{"compound": "orthorhombic SnGe3O8", "space_group": "Immm, #71", "method": "GGA-PBEsol", "GH [GPa]": 110.4, "Hill Young's modulus EH [GPa]": 282.7, "highest phonon frequency at q = 0 for the cell used in the calculation [cm-1]": 819.0, "ΔH_mix relative to SnO2 (P42/mnm) and GeO2 (P42/mnm) [meV per atom]": 38.41, "Poisson's ratio (Voigt–Reuss–Hill average)": 0.280, "longitudinal sound speed in the polycrystalline material [km/s]": 7.550}
{"compound": "rock-salt CdO", "system": "(110) slab, 9.9 Å thick film", "method": "GGA-PBEsol", "workfunction [eV]": 5.01}
{"compound": "CaZn5", "space_group": "P6/mmm", "method": "GGA-PBEsol", "ρ_calc [g cm⁻³]": 6.076, "average distance from each atom to its closest neighbor [Å]": 2.653, "cell length a [Å]": 5.288, "lattice parameter c [Å]": 4.142, "mean distance d_avg of the 18 nearest atoms from the Ca site [Å]": 3.257, "measured": "a = 5.427, c = 4.199 Å (CaCu5 type)"}
{"compound": "YP", "space_group": "Fm-3m", "method": "r²SCAN", "remark": "doubtful", "room-temperature resistivity [uOhm cm]": 33.5}
{"compound": "cubic Cs2CdPdCl6", "space_group": "Fm-3m, #225", "method": "r²SCAN", "energy by which FM order is favored over the best competing order [meV per magnetic atom]": -110}
{"compound": "trigonal MgZn3S2Te2", "space_group": "P3m1, #156", "method": "GGA-PBE", "lowest zone-center optical phonon frequency (negative if imaginary) [cm-1]": 33.49}
{"compound": "rhombohedral K3Cu3AlF12", "space_group": "R-3m, #166", "method": "r2SCAN+rVV10", "remark": "the magnetic order is undecided", "highest magnetic moment on any atom [μ_B]": 0.66, "volume magnetization μ0M [T]": 0.03, "energy by which FM order is favored over the best competing order [meV per magnetic atom]": 0.0}
{"compound": "tetragonal Mn2Fe2Se5", "space_group": "P-4, #81", "method": "r²SCAN", "ρ_calc [g cm⁻³]": 4.40, "formation energy with respect to competing phases [meV per atom]": 35, "cohesive energy Ec [eV atom⁻¹]": 3.76}
{"compound": "hexagonal EuYbSnCl6", "space_group": "P-6, #174", "method": "r2SCAN+rVV10", "¹¹⁹Sn QS [mm/s]": 0.24}
{"compound": "orthorhombic SrCaSn2O6", "space_group": "Pmma, #51", "system": "Pmma ordered phase, 67% dissimilar pairs", "method": "r2SCAN+D3(BJ)", "remark": "doubtful", "direction-averaged hole mass mh (harmonic mean) [m0]": 1.879}
{"compound": "IrO2", "system": "sheet, two layers, parallel, O over O", "method": "r2SCAN+rVV10", "density of electronic states g(E) within roughly 0.2 eV on either side of the Fermi level [states/eV per atom]": 0.812}
{"compound": "elpasolite Cs2KVF6", "method": "PBEsol, at 300 K with vibrations", "PBEsol volume at 300 K including vibrational effects [A^3/atom]": 18.73, "measured": "volume = 18.51 Å³/atom (diffraction)"}